Calculated properties

| Compound | Space group | System | measured | Theory | Result |
|---|---|---|---|---|---|
| ZrNb2B6 | R-3m | - | - | PET-OMAD-S (machine-learned potential) | shear modulus (Hill average) 195.4 GPa; Young's modulus (Hill average) 465.9 GPa; highest zone-centre vibration of the computed cell 787.4 cm⁻¹; energy of mixing from ZrB2 and NbB2 in the P6/mmm structure -10.63 meV/atom; Poisson's ratio (Hill average) 0.192; longitudinal speed of sound in a polycrystal 8.736 km/s |
| D019 AlTi3 | - | under 4.5 GPa pressure | AlTi3 (P63/mmc) at ambient pressure: shear modulus 59 GPa, Young's modulus 145 GPa (polycrystal, 298 K, stoichiometric binary), C11 176.2 GPa, C12 89 GPa (single crystal, rectangular parallelepiped resonance), C13 61.2 GPa, C33 225.1 GPa (single crystal, rectangular parallelepiped resonance) | PET-OMAD-S (machine-learned potential) | shear modulus (Hill average) 80.93 GPa; Young's modulus (Hill average) 203.9 GPa; elastic constant C11 256.8 GPa; elastic constant C12 104.9 GPa; elastic constant C13 82.75 GPa; elastic constant C33 224.1 GPa |
| CaCl2 | Fm-3m, #225 | - | - | PET-OMAD-S (machine-learned potential) | shear modulus (Hill average) 14.71 GPa; Young's modulus (Hill average) 39.58 GPa; elastic constant C11 91.61 GPa; elastic constant C12 18.04 GPa; elastic constant C44 7.08 GPa; Poisson's ratio (Hill average) 0.345 |
| wurtzite MgTe | P6_3mc, #186 | - | - | LDA | shear modulus (Hill average) 11.67 GPa; Young's modulus (Hill average) 31.84 GPa; elastic constant C11 55.70 GPa; elastic constant C12 32.98 GPa; elastic constant C13 28.20 GPa |
| ordered Cs0.75K0.25Br | Pm-3m, #221 | - | - | PBEsol | shear modulus (Hill average) 5.99 GPa; Young's modulus (Hill average) 15.56 GPa; highest zone-centre vibration of the computed cell 87.37 cm⁻¹; energy of mixing from KBr and CsBr in the Fm-3m structure 21.03 meV/atom; Poisson's ratio (Hill average) 0.299; longitudinal speed of sound in a polycrystal 2.432 km/s |
| ordered In0.5Ga0.5P | P3m1, #156 | uniaxial strain ε = +3.6% along [0001] | - | PBEsol | shear modulus (Hill average) 39.34 GPa; Young's modulus (Hill average) 98.24 GPa; elastic constant C11 124.1 GPa; elastic constant C12 43.64 GPa; elastic constant C13 26.83 GPa |
| Al2PN | R3m, #160 | - | - | PET-OMAD-S (machine-learned potential) | shear modulus (Hill average) 47.97 GPa; Young's modulus (Hill average) 126.3 GPa; elastic constant C11 170.2 GPa; elastic constant C12 79.71 GPa; elastic constant C13 70.56 GPa; elastic constant C33 269.8 GPa |
| TiNbCN | P3m1, #156 | - | TiNbCN (alloy, Fm-3m): Young's modulus 460 GPa (sound velocity) | PET-OMat-S (machine-learned potential) | shear modulus (Hill average) 126.9 GPa; Young's modulus (Hill average) 323.3 GPa; elastic constant C11 398.9 GPa; elastic constant C12 93.76 GPa; elastic constant C13 178.6 GPa; elastic constant C33 492.0 GPa |
| hcp Lu | - | - | shear modulus 27.2 GPa (hcp), Young's modulus 68.6 GPa (hcp, 298 K), C11 86.23 GPa (single crystal, ultrasonic), C12 32 GPa (single crystal), C13 28 GPa (single crystal), C33 80.86 GPa (hcp, single crystal, 300 K, adiabatic) | PET-MAD-S 1.6 (machine-learned potential) | shear modulus (Hill average) 20.12 GPa; Young's modulus (Hill average) 52.06 GPa; elastic constant C11 69.72 GPa; elastic constant C12 35.04 GPa; elastic constant C13 23.57 GPa; elastic constant C33 75.65 GPa |
| NbAs | I4_1md, #109 | under 2.5 GPa pressure | - | PBEsol | shear modulus (Hill average) 98.08 GPa; Young's modulus (Hill average) 250.8 GPa; elastic constant C11 305.4 GPa; elastic constant C12 166.3 GPa; elastic constant C13 131.9 GPa; elastic constant C33 246.5 GPa |
| Ir2La | Fd-3m, #227 | - | - | PET-OMAD-S (machine-learned potential) | shear modulus (Hill average) 55.21 GPa; Young's modulus (Hill average) 149.8 GPa; elastic constant C11 228.7 GPa; elastic constant C12 146.9 GPa; elastic constant C44 67.49 GPa; Poisson's ratio (Hill average) 0.357 |
| LaKO2 | R-3m, #166 | - | - | BLYP | shear modulus (Hill average) 37.95 GPa; Young's modulus (Hill average) 95.35 GPa; elastic constant C11 158.1 GPa; elastic constant C12 51.85 GPa; elastic constant C13 25.52 GPa |
| ZnTe | F-43m | - | shear modulus 23 GPa (polycrystal, 298 K), Young's modulus 61.1 GPa, C11 71.34 GPa (cubic, single crystal, 298 K), C12 42.3 GPa, C44 32.1 GPa | PBEsol | shear modulus (Hill average) 24.18 GPa; Young's modulus (Hill average) 62.59 GPa; elastic constant C11 71.59 GPa; elastic constant C12 40.27 GPa; elastic constant C44 32.35 GPa |
| ordered Sc0.25Ga0.25Al0.5N | P-42m, #111 | +2.4% (001) biaxial strain | - | PBEsol | shear modulus (Hill average) 74.57 GPa; Young's modulus (Hill average) 195.0 GPa; elastic constant C11 249.1 GPa; elastic constant C12 121.0 GPa; elastic constant C13 146.5 GPa |
| KAsS2 | R-3m, #166 | - | - | PET-OMat-S (machine-learned potential) | shear modulus (Hill average) 28.62 GPa; Young's modulus (Hill average) 71.11 GPa; elastic constant C11 91.67 GPa; elastic constant C12 21.10 GPa; elastic constant C13 26.45 GPa; elastic constant C33 83.03 GPa |
| hexagonal diamond Si | P6_3/mmc, #194 | - | Si (Fd-3m): shear modulus 66.6 GPa (isotropic aggregate from single-crystal elastic constants), Poisson's ratio 0.28 (298 K), microindentation hardness 11.27 GPa; Si (phase not stated): Young's modulus 160 GPa (polycrystal, microscale structure) | PBE | shear modulus (Hill average) 61.59 GPa; Young's modulus (Hill average) 150.0 GPa; energy relative to the diamond structure 10.82 meV/atom; Poisson's ratio (Hill average) 0.218; Vickers hardness (empirical estimate) 9.300 GPa |